DFT results

TiPdCuIn (F-43m) by DFT (r2SCAN) → energy above the convex hull 13 meV per atom, cohesive energy E_c 4.17 eV atom⁻¹, density of states at the Fermi energy 0.48 per eV per atom, unrenormalised electronic heat capacity coefficient 4.52 mJ/(mol K²), ρ 8.80 g/cm³
Ni3BaAs3 (Pm-3n, cubic) by DFT (r2SCAN) → energy above the convex hull 65 meV per atom, cohesive energy E_c 4.08 eV atom⁻¹, density of states at the Fermi energy 0.71 per eV per atom, unrenormalised electronic heat capacity coefficient 11.76 mJ/(mol K²), ρ 6.51 g/cm³
IrY2Si (Amm2, orthorhombic) by DFT (r2SCAN) → energy above the convex hull 44 meV per atom, cohesive energy E_c 5.94 eV atom⁻¹, density of states at the Fermi energy 0.57 per eV per atom, unrenormalised electronic heat capacity coefficient 5.32 mJ/(mol K²), ρ 7.52 g/cm³, heat of formation with spin-orbit effects included -0.927 eV atom⁻¹
amorphous Mo51W49 by DFT (r2SCAN) (remark: a learned potential made the glass; some cells are partly ordered) → DOS at E_F 0.77 per eV per atom, bare Sommerfeld coefficient 2.2 ×10⁻⁴ k_B/K per atom
SnGa2Au4Sr (R-3m, rhombohedral) by DFT (r2SCAN) → energy above the convex hull 92 meV per atom, cohesive energy E_c 3.43 eV atom⁻¹, density of states at the Fermi energy 0.28 per eV per atom, unrenormalised electronic heat capacity coefficient 5.28 mJ/(mol K²), ρ 10.85 g/cm³, heat of formation with spin-orbit effects included -0.378 eV atom⁻¹
BaPr2In2O7 (P42/mnm) by DFT (r2SCAN) → S_vib(50 K) 26 J/(mol K), S_vib(100 K) 89 J/(mol K), S_vib(200 K) 210 J/(mol K), S_vib(298 K) 304 J/(mol K), S_vib(600 K) 493 J/(mol K), S_vib(1000 K) 642 J/(mol K)
non-crystalline Fe68B23Nb9 by DFT (r2SCAN) (remark: a learned potential made the glass) → lattice vibrational entropy at 300 K 2.95 k_B per atom, zero-point vibrational energy (ZPVE) 50.6 meV per atom
CsC4O3SF9 (P21) by r2SCAN+rVV10 → isochoric molar heat capacity at 50 K 90 J/(mol K), isochoric molar heat capacity at 100 K 146 J/(mol K), isochoric molar heat capacity at 200 K 225 J/(mol K), isochoric molar heat capacity at 298 K 279 J/(mol K), isochoric molar heat capacity at 600 K 374 J/(mol K), isochoric molar heat capacity at 1000 K 416 J/(mol K)
Mg2HgZnS4 (I-42m), element: Zn by r2SCAN, harmonic → edge wavenumber ratio ν_high/ν_low for the first gap in the r2SCAN lattice vibration spectrum (1 in the absence of a gap) 1.03, zero-point energy E_ZP from r2SCAN phonons 39.9 meV per atom, vibrational entropy S_vib at 298 K (r2SCAN) 245.6 J/(mol K), zinc phonon band centre ω_av (r2SCAN) 145 cm^-1, ⟨F⟩_Zn (r²SCAN) 106 N/m, single-axis r.m.s. atomic displacement √⟨u²⟩ of Zn at T = 0 K (r2SCAN meta-GGA) 0.0489 Å
Al2CuRh3 (P4/mmm, tetragonal), element: Al by r2SCAN, harmonic → edge wavenumber ratio ν_high/ν_low for the first gap in the r2SCAN lattice vibration spectrum (1 in the absence of a gap) 1.14, zero-point energy E_ZP from r2SCAN phonons 40.2 meV per atom, vibrational entropy S_vib at 298 K (r2SCAN) 164.4 J/(mol K), aluminum phonon band centre ω_av (r2SCAN) 304 cm^-1, ⟨F⟩_Al (r²SCAN) 153 N/m, single-axis r.m.s. atomic displacement √⟨u²⟩ of Al at T = 0 K (r2SCAN meta-GGA) 0.0475 Å
rhodium(III) sulfide (Rh2S3) (Pbcn, orthorhombic) by DFT (r2SCAN) → S_vib(50 K) 4.5 J/(mol K), S_vib(100 K) 23.0 J/(mol K), S_vib(200 K) 70.5 J/(mol K), S_vib(298 K) 109.5 J/(mol K), S_vib(600 K) 189.5 J/(mol K), S_vib(1000 K) 252.0 J/(mol K)
Co2Te3 (R-3c, rhombohedral) by DFT (r2SCAN) → energy above the convex hull 73 meV per atom, cohesive energy E_c 3.33 eV atom⁻¹, density of states at the Fermi energy 0.29 per eV per atom, unrenormalised electronic heat capacity coefficient 3.45 mJ/(mol K²), ρ 7.93 g/cm³, heat of formation with spin-orbit effects included -0.072 eV atom⁻¹
Sn5Co2Sc4 (P2/m, monoclinic) by DFT (r2SCAN) → energy above the convex hull 68 meV per atom, cohesive energy E_c 4.25 eV atom⁻¹, density of states at the Fermi energy 0.40 per eV per atom, unrenormalised electronic heat capacity coefficient 10.2 mJ/(mol K²), ρ 6.55 g/cm³, heat of formation with spin-orbit effects included -0.446 eV atom⁻¹
lonsdaleite (carbon) (C) (P6_3/mmc, hexagonal) by PET-OMAD-S (machine-learned potential) → linear CTE α_avg (300 K) 1.018 ppm/K, Grüneisen constant γ at 300 K 0.667, constant-pressure heat capacity at 300 K 6.665 J/(mol K), entropy at 298.15 K 2.572 J/(mol K) [experiment: C (Fd-3m): linear thermal expansion coefficient 1.05 10⁻⁶/K (300 K, handbook value); C (diamond, Fd-3m): Grüneisen parameter 1.1 (298 K, from expansion), heat capacity 6.11 J/(mol K) (298 K); C (phase not stated): standard entropy 5.74 J/(mol K) (298.15 K, thermodynamically stable form)]
NiHfGe2 (P4/nmm, tetragonal) by PBEsol+DMFT → γ_el 5.356 mJ/(mol K²)
Ga2MnY (Cmcm, orthorhombic) by DFT (r2SCAN) → energy above the convex hull 34 meV per atom, cohesive energy E_c 3.80 eV atom⁻¹, density of states at the Fermi energy 0.49 per eV per atom, unrenormalised electronic heat capacity coefficient 4.64 mJ/(mol K²), ρ 6.27 g/cm³
V5Se4 (I4/m, tetragonal) by PBEsol+DMFT → γ_el 21.249 mJ/(mol K²)
Ga4NiY (Cmcm, orthorhombic) by DFT (r2SCAN) → S_vib(50 K) 22.2 J/(mol K), S_vib(100 K) 75.6 J/(mol K), S_vib(200 K) 159.0 J/(mol K), S_vib(298 K) 214.2 J/(mol K), S_vib(600 K) 316.2 J/(mol K), S_vib(1000 K) 391.8 J/(mol K)
tantalum pentoxide (Ta2O5) (Pbam, orthorhombic) by DFT (r2SCAN) → S_vib(50 K) 16.1 J/(mol K), S_vib(100 K) 45.5 J/(mol K), S_vib(200 K) 103.6 J/(mol K), S_vib(298 K) 151.2 J/(mol K), S_vib(600 K) 253.4 J/(mol K), S_vib(1000 K) 337.4 J/(mol K) [experiment: Ta2O5 (phase not stated): standard entropy 34.2 cal/(mol K) (298 K)]
Al6Ag2Pd (Immm, orthorhombic) by DFT (r2SCAN) → energy above the convex hull 15 meV per atom, cohesive energy E_c 3.72 eV atom⁻¹, density of states at the Fermi energy 0.32 per eV per atom, unrenormalised electronic heat capacity coefficient 6.75 mJ/(mol K²), ρ 4.96 g/cm³
HfTiSSe3 (P3m1, trigonal) by PBEsol+DMFT → γ_el 0.882 mJ/(mol K²)
CrMoW2 (Fm-3m, cubic) by DFT-PBEsol → softest optical mode frequency at q = 0 (negative if unstable) 169.1 cm^-1, linear CTE α_avg (300 K) 5.038 ppm/K, Grüneisen constant γ at 300 K 1.697, constant-pressure heat capacity at 300 K 94.28 J/(mol K), entropy at 298.15 K 116.20 J/(mol K)
amorphous Fe59B28Mo13 by DFT (r2SCAN) (remark: a learned potential made the glass) → lattice vibrational entropy at 300 K 2.79 k_B per atom, zero-point vibrational energy (ZPVE) 54.0 meV per atom
In6SbO12 (R-3, rhombohedral) by DFT (r2SCAN) → energy above the convex hull 68 meV per atom, cohesive energy E_c 4.38 eV atom⁻¹, density of states at the Fermi energy 0.41 per eV per atom, unrenormalised electronic heat capacity coefficient 18.4 mJ/(mol K²), ρ 7.13 g/cm³, heat of formation with spin-orbit effects included -1.690 eV atom⁻¹
RhTi3Se6 (R-3) by DFT (r2SCAN) → energy above the convex hull 11 meV per atom, cohesive energy E_c 4.63 eV atom⁻¹, density of states at the Fermi energy 0.58 per eV per atom, unrenormalised electronic heat capacity coefficient 13.6 mJ/(mol K²), ρ 6.03 g/cm³
NiVBaSb2 (I-4m2, tetragonal) by PBEsol+DMFT → γ_el 64.05 mJ/(mol K²)
Sc8CoAg2 (C2/m) by DFT (r2SCAN) → energy above the convex hull 17 meV per atom, cohesive energy E_c 4.03 eV atom⁻¹, density of states at the Fermi energy 0.59 per eV per atom, unrenormalised electronic heat capacity coefficient 15.4 mJ/(mol K²), ρ 4.50 g/cm³
PdNi2Y5 (I4/mcm, tetragonal) by DFT (r2SCAN) → energy above the convex hull 29 meV per atom, cohesive energy E_c 4.65 eV atom⁻¹, density of states at the Fermi energy 0.90 per eV per atom, unrenormalised electronic heat capacity coefficient 17.04 mJ/(mol K²), ρ 5.96 g/cm³
GaCuFe2 (P4/mmm, tetragonal) by DFT (r2SCAN) → energy above the convex hull 56 meV per atom, cohesive energy E_c 4.08 eV atom⁻¹, density of states at the Fermi energy 0.44 per eV per atom, unrenormalised electronic heat capacity coefficient 4.12 mJ/(mol K²), ρ 8.33 g/cm³
Y3Sc2 (R-3m) by DFT (r2SCAN) → energy above the convex hull 88 meV per atom, cohesive energy E_c 3.99 eV atom⁻¹, density of states at the Fermi energy 1.12 per eV per atom, unrenormalised electronic heat capacity coefficient 13.25 mJ/(mol K²), ρ 3.92 g/cm³
In3Co2La3 (P-62m, hexagonal) by DFT (r2SCAN) → energy above the convex hull 206 meV per atom, cohesive energy E_c 3.84 eV atom⁻¹, density of states at the Fermi energy 0.49 per eV per atom, unrenormalised electronic heat capacity coefficient 9.20 mJ/(mol K²), ρ 7.07 g/cm³
Ho2SrS4 (Pnma, orthorhombic) by DFT (r2SCAN) → S_vib(50 K) 25.2 J/(mol K), S_vib(100 K) 79.1 J/(mol K), S_vib(200 K) 169.4 J/(mol K), S_vib(298 K) 231.7 J/(mol K), S_vib(600 K) 349.3 J/(mol K), S_vib(1000 K) 437.5 J/(mol K)